DFT (r2SCAN) run on CsPdCr2O8 (space group P-3) finished: number of electrons in occupied 5p states per Cs atom = 5.9, occupied Cs 5p band centre relative to the VBM = -6.60 eV, number of electrons in occupied 4d states per Pd atom = 7.9, occupied Pd 4d band centre relative to the VBM = -3.62 eV, number of electrons in occupied 3d states per Cr atom = 3.9, occupied Cr 3d band centre relative to the VBM = -4.65 eV
DFT (LDA) run on Co2Al3 (space group P-3m1) finished: bulk modulus K = 156 GPa
DFT (r2SCAN) run on V2ReCo (space group P4/mmm) finished: formation enthalpy = -0.27 eV per atom
DFT (r2SCAN) run on Sr2Pt3AuGa4 (space group P-4m2), +2% biaxial strain in the (001) plane finished: D(E) averaged from about 0.2 eV below to about 0.2 eV above E_F = 0.450 states/eV per atom, E_strained − E_unstrained = 2.908 meV/atom, mean in-plane stress σ_∥ (positive = tensile) = 1.189 GPa
DFT (r2SCAN) run on Sr6ON2F3 (space group C2/m) finished: G-modulus = 18.4 GPa, E = 49.7 GPa, transverse contraction ratio = 0.35, density ρ = 4.47 g/cc, bulk modulus under hydrostatic loading = 55.1 GPa, universal anisotropic index = 18
DFT (r2SCAN) run on MnGaGe (space group P4/nmm) finished: magnetic moment per atom = 0.00 μB/atom [lab value: saturation moment per atom 0.5533 μB (4.2 K, saturation magnetization)]
HSE06 + SOC run on HfP2S6 (space group Fdd2), p-type carriers finished: Seebeck coefficient (1e+18 cm⁻³ doping, 300 K) = 675 uV/K, Seebeck coefficient (1e+19 cm⁻³ doping, 300 K) = 477 uV/K, Seebeck coefficient (1e+20 cm⁻³ doping, 300 K) = 280 uV/K, Seebeck coefficient (1e+21 cm⁻³ doping, 300 K) = 90 uV/K
HSE06 + SOC run on Sr2ZnSbP (space group Cmc21), p-type carriers finished: maximum PF/τ at 300 K = 2.9 ×10¹⁰ W/(m K² s), maximum PF/τ at 600 K = 7.9 ×10¹⁰ W/(m K² s), maximum PF/τ at 900 K = 14 ×10¹⁰ W/(m K² s)
r2SCAN+rVV10 run on RbEuGeS4 (space group P21) finished: worst-axis resistivity scaling figure of merit ρ_0 × λ = 622 ×10⁻¹⁶ Ω m², current spin polarisation P = 99 %
PET-OMAD-S (machine-learned potential) run on SrPd2SiP (space group I4mm), lattice fixed to that of SrPd2GeP finished: lowest Γ-point phonon frequency excluding acoustic modes (imaginary reported as negative) = 94.38 1/cm
DFT (r2SCAN) run on Cu13CrGe3S16 colusite finished: free-carrier plasma frequency = 1.18 eV, rms band velocity at the Fermi level = 1.73 ×10⁵ m/s, λ × ρ_0 = 75.2 ×10⁻¹⁶ Ω m², current spin polarisation P = -76 %
DFT (r2SCAN) run on Ag2Cu2TiS4 (space group I-42m) finished: static k value = 8.8